First-principles data

[r2SCANh] delta-WC: elastic modulus C33 = 1042 GPa, elastic modulus C44 = 332 GPa, elastic modulus C66 = 258 GPa; vs experimental value: C33 972 GPa (single crystal, ultrasonic pulse-echo), C44 328 GPa (single crystal)
[HSE06 hybrid DFT] cubic La3AsTe3 [P2_13, no. 198]: calculated bandgap energy = 1.29 eV